Calculated properties

Formula & Space group & System & Functional & Remark & Result & expt. \\
\hline
monoclinic Ge3Si2Sn & Cm & under biaxial strain of +2% in the (001) plane, other dimensions fixed & DFT-PBEsol & without LO-TO splitting & maximum zone-center phonon frequency (no LO-TO splitting) 426 cm^-1 & - \\
tetragonal Ge4IrLa2Pd3 & P-4m2 & 193Ir Mössbauer spectrum & DFT (r2SCAN) & - & isomer shift (IS) at the Ir site relative to Ir metal -0.14 mm/s & - \\
Lu2Cr2C3 & C2/m & - & DFT (r2SCAN) & - & density 9.15 g/cm^3 & - \\
Heusler Co2FeGe & Fm-3m & - & DFT-PBEsol & - & net magnetization 1.36 μ_B/atom & saturation moment per atom = 1.498 μB (polycrystal, saturation magnetization) \\
tetragonal Ba3Lu2O7 & I4/mmm & - & DFT-PBEsol & without LO-TO splitting & maximum zone-center phonon frequency (no LO-TO splitting) 543 cm^-1 & - \\
monoclinic AsCuSe3Tl & P21/m & - & r2SCAN+rVV10 & - & mean interband ε″ (800–2500 nm) 12 & - \\
LaAuSb & P3m1 & - & r2SCAN+rVV10 & - & L* value 73; color coordinate a* 2; b* 4; C* 4 & - \\
trigonal As2Ga8P3Sb3 & P3m1 & silicon substituting for gallium (next to 1 P and 3 Sb), substituted fraction x = 1/24 & r2SCAN+rVV10 & - & ΔE_sub 1.19 eV & - \\